DFT results

Al$_{3}$Nb$_{4}$ in P6/mmm was studied in LDA (VWN), where its N(E) within ~0.2 eV of E$_{F}$ equals 0.955 states/eV per atom. MgFe$_{4}$P$_{4}$O$_{16}$ in Pm was studied in HSE06 hybrid DFT, where its largest magnitude of the magnetisation integrated over one Fe-centred atomic sphere equals 4.03 μB and its largest magnitude of the magnetisation integrated over one O-centred atomic sphere equals 0.11 μB. InLa$_{4}$Ge in P2$_{1}$/m was studied in r2SCAN meta-GGA, where its net spin moment equals 0.09 μB per atom. N on Te's site in Ag2InAlTe4 in I-4 was studied in DD-RSH-CAM, where its ε(-/0) − E$_{v}$ equals 0.05 eV and its E$_{c}$ − ε(-/0) equals 1.80 eV. In experiments on unstrained FeAl (Pm-3m), the band gap is 0 eV (metallic, no gap). FeAl in Pm-3m (+2% uniaxial strain along [110], other dimensions held) was studied in PBEsol+DMFT, where its calculated energy band gap equals 0.00 eV. CoAlB$_{2}$O$_{6}$ in P2/c was studied in r2SCAN+U, where its calculated energy band gap equals 2.20 eV. GdOBr in P4/nmm was studied in HSE06 hybrid DFT, where its calculated energy band gap equals 5.56 eV. Ti2HfNbC4 in P4mm was studied in HISS, where its calculated energy band gap equals 0.00 eV.